{"compound": "NaCaAsO4", "space_group": "I-4", "method": "r2SCAN", "average volume per atom [Å3/atom]": 17, "expt.": "NaCaAsO4 (Pnma): volume 14.32 Å³/atom (173 K, diffraction)"}
{"compound": "gadolinium orthoferrite (GdFeO3)", "space_group": "Pnma", "method": "r2SCAN", "mean-field ordering temperature [K]": 835, "Curie-Weiss temperature θ_CW [K]": -296, "magnon bandwidth [meV]": 96, "expt.": "Curie-Weiss temperature -4.3 K"}